CaMg2SbAs in P3m1, at 600 K by r2SCAN+rVV10 => cubic forces at classical thermal displacements percent of harmonic 27, four phonon percent of heat carrying phonons scattering 10, tunnelling percent of conductivity 5
tetragonal Ce2Ni3ZnSi4 in P-4m2, tetragonal by HSE06 => calculated band gap 0.0 eV
orthorhombic MgRhCuZn in Pmmm, orthorhombic by r2SCAN (remark: metallic, and in good metals electrons carry most of the heat) => electronic thermal conductivity by Wiedemann Franz at 300 K (PBEsol) 85 W/(m K), bulk over shear modulus 2.21, longitudinal sound speed 5.23 km/s, transverse sound speed 2.78 km/s, mean sound speed 3.10 km/s, Debye temperature 386 K, minimum lattice thermal conductivity 1.0 W/(m K)
triclinic C8H10N2O4 in P-1, triclinic by r2SCAN+rVV10 => mean Bader basin volume (C) 8.3 Å³, mean Bader basin volume (H) 4.2 Å³, mean Bader basin volume (O) 16.3 Å³, mean Bader basin volume (N) 14.9 Å³
orthorhombic TaVPd4 in Pmmm, orthorhombic by r2SCAN => states at the Fermi level per eV per atom of its element (Ta 5d) 0.84, states at the Fermi level per eV per atom of its element (V 3d) 1.17, states at the Fermi level per eV per atom of its element (Pd 4d) 0.26
orthorhombic RbTlCu2Se2 in Cmcm, orthorhombic by r2SCAN+rVV10 => mean Bader charge (Rb) 0.79 e, mean Bader charge (Tl) 0.46 e, mean Bader charge (Cu) 0.19 e, mean Bader charge (Se) -0.81 e
triclinic C18H12N4 in P-1, triclinic by PET-OMAD-S+D3(BJ) (machine-learned potential) => volume 10 Å³/atom; vs lab value: volume 11.19 Å³/atom (295 K, diffraction)
cubic Nd3Sb5O12 in I-43m, cubic by r2SCAN => mean Bader basin volume (Nd) 16.4 Å³, mean Bader basin volume (Sb) 22.7 Å³, mean Bader basin volume (O) 14.5 Å³
tetragonal Cs2NaNbOF5 in I4mm, tetragonal by r2SCAN => mean electron mass 20.00 m_e
F-43m InAs (110)/P-4m2 InGaAs2 (100) [zincblende (110)] heterointerface, fit 3 by r2SCAN+rVV10 with HSE06 band edges (remark: this method missed its lab check) => valence offset (film less substrate) -0.06 eV, conduction offset (film less substrate) -0.33 eV
orthorhombic ScCu6Au6 in Immm, orthorhombic by r2SCAN => mean Bader basin volume (Sc) 11.1 Å³, mean Bader basin volume (Cu) 11.1 Å³, mean Bader basin volume (Au) 20.0 Å³
triclinic ordered CaGaAlSe1.5S2.5 in P1, triclinic by PBEsol => long-wavelength refractive index (mean over directions) 2.395